Simulation summary

compound & symmetry & case & functional & result & lab value \\
\hline
ZrSiC$_2$ & R3m & +1.5% uniaxial strain along [0001] & HSE06@PBE & calculated band gap 1.73 eV & - \\
Li$_2$SrSiS$_4$ & I-42m & - & r2SCAN, of the electrons alone, at long wavelengths & index of refraction 2.074; linear birefringence 0.000 & - \\
Os5Ir7 & R-3 & no spin & DFT (r2SCAN) & shear modulus μ 253 GPa; Young's modulus E 627 GPa & - \\
ScZnAlO4 & R3m & - & MACE-MPA-0 (machine-learned potential) & lowest zone-center optical phonon frequency (negative if imaginary) 86.60 cm⁻¹ & - \\
Fe$_8$Ru$_3$Ir$_5$ & Pm-3m & - & DFT (r2SCAN) & crystal density 13.38 g/cm³; energy above the lowest-energy combination of other phases 31 meV/atom; cohesive energy per atom 5.86 eV atom⁻¹; N(E$_F$) 0.26 per eV per atom & - \\
Sr$_2$ThTe$_4$ & Cmmm & - & DFT (r2SCAN) & crystal density 5.18 g/cm³; energy above the lowest-energy combination of other phases 9 meV/atom; cohesive energy per atom 4.42 eV atom⁻¹ & - \\
D022 NbAl$_3$ & - & -2% uniaxial strain along [110] & DFT (PBEsol) & volume per atom 15.4 Å^3/atom & - \\
zinc-blende AlP & - & +1.6% biaxial strain in the (110) plane & GFN1-xTB (tight binding) & lowest zone-center optical phonon frequency (negative if imaginary) 346.9 cm⁻¹ & - \\
Pt$_5$RhO$_8$ & P-4m2 & - & DFT (PBEsol) & crystal density 11.66 g/cm³; N(E$_F$) 0.71 per eV per atom & - \\
griceite (LiF) & - & - & DFT (r2SCAN) & formation energy -3.17 eV atom⁻¹ & formation enthalpy = -3.172 eV/atom (cubic, 298 K) \\
CuTaW$_2$ & P4mm & - & DFT (r2SCAN) & electronic DOS in a window of about ±0.2 eV centered on the Fermi energy 0.395 states/eV per atom; average v$_F$ 3.836 10⁵ m/s; Hill shear modulus 107.0 GPa; Hill-averaged Young's modulus 281.0 GPa; elastic modulus C$_{11}$ 387.6 GPa; elastic modulus C$_{12}$ 198.1 GPa & - \\
ordered Mg$_{0.5}$Zn$_{0.5}$S$_{0.5}$Se$_{0.5}$ & P3m1 & -0.5% biaxial strain in the (0001) plane & DFT (PBEsol) & calculated minimum direct band gap 1.639 eV & - \\
Re$_2$RuB$_2$ & P6$_3$/mmc & no spin & DFT (r2SCAN) & B$_0$ 357 GPa & - \\
3C-SiC & F-43m & +1% biaxial strain in the (001) plane & DFT (PBE) & volume per atom 10.6 Å^3/atom & unstrained SiC (F-43m): volume = 10.35 Å³/atom (diffraction) \\
antifluorite Na2S & Fm-3m & -2% biaxial strain in the (001) plane & DFT (LDA) & strain energy 3.919 meV/atom; average of the two in-plane principal stresses (tension taken as positive) -1.450 GPa & - \\
YScInN$_3$ & P3m1 & - & DFT (PBE) & static dielectric constant κ 50.7 & - \\